At the r2SCAN+rVV10 level, Sn(NH₃)₂F₄ (P2₁/c) shows a volume of 9.0 Å³ per atom.
At the r²SCAN level, CsRb3Cd2Ge2 (Pm) shows a volume of 38.5 Å³ per atom.
When SrNiF6 (R-3m) at ambient pressure is measured, the volume is 12.02 Å³/atom (diffraction). According to PET-OMAD-S (machine-learned potential), SrNiF6 (R-3m) (at 4 GPa) has a volume of 11.4 Å³ per atom.
When unstrained SrO (Fm-3m) is measured, the volume is 14.99 Å³/atom (diffraction). At the WC level, rock-salt strontium oxide (-1.2% biaxial strain in the (110) plane) shows a volume of 16.6 Å³ per atom.
According to r2SCAN+rVV10, Na₄ScPu₃Se₈ (R3̄m) has a volume of 25.4 Å³ per atom.
At the r²SCAN level, In₃GaAl₄Sb₃As₅ (Pm) shows a volume of 27.3 Å³ per atom.
At the GGA-PBEsol level, CaPtGa₆ (P4/mmm) (+0.5% biaxial strain in the (001) plane) shows a volume of 18.9 Å³ per atom.
According to r²SCAN, ZrCu₂Al₂ (P4/nmm) has a volume of 15.5 Å³ per atom.
According to SevenNet-0 (machine-learned potential), VAl8 (I4/mmm) has a volume of 15.7 Å³ per atom.
According to DFT-LDA, Cu2InGaO4 (P2/m) has a volume of 11.9 Å³ per atom.
Experimentally, K3Lu(PO4)2 (P-3) has a volume of 14.68 Å³/atom (diffraction). At the r2SCAN0 level, K₃Lu(PO₄)₂ (potassium lutetium double phosphate) (P3̄) shows a volume of 14.5 Å³ per atom.
At the r²SCAN level, LaPd₆Si₄ (P6̄m2) shows a volume of 15.8 Å³ per atom.